Simulation summary

8H-silicon carbide, ε_[1-100] = -1.5%, uniaxial; r²SCAN+D3(BJ)-ATM (remark: without LO-TO splitting); highest Γ-point phonon frequency 979 1/cm; vs measured: unstrained SiC (3C (zinc blende), F-43m): highest zone-centre phonon 797.5 cm⁻¹ (292 K, FTIR reflectance)
Sr3Ba3As4P2 (P-62m); r²SCAN+rVV10 and r²SCAN (remark: signs depend on the cell's orientation); piezoelectric coefficient e11 -0.14 C m⁻²
Sc5Si2.25Sn0.75 (P63/mcm), randomly substituted solid solution; r²SCAN; volume per atom 21 Å³/atom
MnCaF6 (C2/m); r²SCAN+U; net magnetic moment μ 0.0 Bohr magnetons per atom
InGeTe (R-3m); r²SCAN+rVV10; B/G 1.56; longitudinal wave velocity 3.11 km s⁻¹; shear-wave speed cs 1.83 km s⁻¹; mean sound velocity vm 2.03 km s⁻¹; Debye temperature 192 K; theoretical minimum κL 0.38 W/(m K)
CoRhFeSi (F-43m), ε_[001] = +1%, uniaxial; r²SCAN; net magnetic moment μ 1.4 Bohr magnetons per atom
Pd3Ca2As3 (Immm); r²SCAN; R(450 nm) 42 %; R(550 nm) 43 %; R(633 nm) 45 %; R(650 nm) 45 %
PtAu2ZrO5 (Pmn21); r²SCAN+rVV10; volume per atom 14 Å³/atom
Al10Cd3Cu2Fe9Mg4 (Pmmm), double counting: fixed, bands: pbesol, kelvin: 600; PBEsol+DMFT at 600 K with a fixed double counting, paramagnetic; gap in the paramagnetic DMFT spectral function 0.0 eV; m*/m_DFT from DMFT 2.69; DMFT Sommerfeld coefficient Cel/T per formula unit 175.3 mJ/(mol K²); largest screened local moment along one axis from paramagnetic DMFT 1.17 μB; highest DMFT-calculated instantaneous local moment along the quantization axis 1.96 μB
HfMgN2 (Pnma), electron transport; r²SCAN + spin-orbit coupling; thermopower at 300 K for a doping level of 1e+18 cm⁻³ -492 μV/K; thermopower at 300 K for a doping level of 1e+19 cm⁻³ -297 μV/K; thermopower at 300 K for a doping level of 1e+20 cm⁻³ -122 μV/K; thermopower at 300 K for a doping level of 1e+21 cm⁻³ -32 μV/K
Heusler AlZrCu2, gap: HSE06, wavelength: 365, period: 100, width: 30, height: 150; Meep, on PBEsol; ER of the wire-grid polarizer (WGP) at 365 nm 37.7 dB; pass-axis transmittance of the wire grid at 365 nm 63 %
AlHg2CuS4 (I-4); strained cells' stresses (r²SCAN); input longitudinal modulus for the AMSET calculation 103 GPa